According to BEEF-vdW, calcite-type CCdO3 has a formation energy of -1.37 eV per atom. In the lab, it shows a formation enthalpy of -752.1 kJ/mol (powder, 298.15 K).
According to r²SCAN, AsGe3La2Pt4 in P-4m2, No. 115 has a formation energy of -1.02 eV per atom.